Simulation summary

| compound | symmetry | functional | result | expt. |
|---|---|---|---|---|
| BaGeSe4Zn | Ama2 | r2SCAN | refractive index for polarisation parallel to the a-axis 2.289; n (E ∥ b) 2.291; n (E ∥ c) 2.545 | - |
| tetragonal ADA (AsH6NO4) | - | r2SCAN | refractive index for light polarized perpendicular to the c axis 1.599; n (E ∥ c) 1.511 | refractive index = 1.6401 (at 300 nm, in the basal plane), refractive index = 1.5232 (at 589 nm, along c) |
| MoS6W2 | P-6m2 | r2SCAN | refractive index for light polarized perpendicular to the c axis 3.647; n (E ∥ c) 2.210 | - |
| BaCu3InS4 | Ama2 | r2SCAN | refractive index for polarisation parallel to the a-axis 2.689; n (E ∥ b) 2.666; n (E ∥ c) 2.666 | - |
| Al2CaO8Si2 | P2_1 | r2SCAN | RI for light linearly polarised in the direction θ = 86° (from z), φ = 180° (from x) 1.554; RI for light linearly polarised in the direction θ = 4° (from z), φ = 0° (from x) 1.587; n (E ∥ b) 1.588 | refractive index = 1.552 (svyatoslavite, at 589 nm, least principal value) |
| Al4B6O15 | R3 | r2SCAN | refractive index for light polarized perpendicular to the c axis 1.587; n (E ∥ c) 1.647 | - |
| B2CaGa2O7 | R32 | r2SCAN | refractive index for light polarized perpendicular to the c axis 1.621; n (E ∥ c) 1.578 | - |
| orthorhombic Ga2Se3 | - | r2SCAN | refractive index for polarisation parallel to the a-axis 2.648; n (E ∥ b) 2.653; n (E ∥ c) 2.618 | Ga2Se3 (F-43m): refractive index = 2.7 (Wemple-DiDomenico fit to the index from reflectance below the gap) |
| In2Te3 | I4_1md | r2SCAN | refractive index for light polarized perpendicular to the c axis 2.603; n (E ∥ c) 2.493 | - |
| AsGa3SeTe2 | Cm | r2SCAN | RI for light linearly polarised in the direction θ = 35° (from z), φ = 0° (from x) 3.026; n (E ∥ b) 3.110; RI for light linearly polarised in the direction θ = 55° (from z), φ = 180° (from x) 3.117 | - |
| brushite CaHPO4·2H2O | - | r2SCAN and r2SCAN+rVV10 | RI for light linearly polarised in the direction θ = 27° (from z), φ = 180° (from x) 1.568; RI for light linearly polarised in the direction θ = 63° (from z), φ = 0° (from x) 1.572; n (E ∥ b) 1.579 | refractive index = 1.557 (brushite, at 589 nm) |
| CuSSeY | P3m1 | r2SCAN | refractive index for light polarized perpendicular to the c axis 2.865; n (E ∥ c) 2.804 | - |
| GeNbO6Sc | P4_2nm | r2SCAN | refractive index for light polarized perpendicular to the c axis 2.176; n (E ∥ c) 2.291 | - |